{"compound": "holmium manganite", "space_group": "P63cm, no. 185", "method": "BEEF-vdW", "remark": "4f moments left out", "Mn spin magnetic moment ms [μB]": 3.14, "measured": "ordered moment = 3.1 μB (for Mn, roughly, at 2 K, by neutron diffraction, on a powder)"}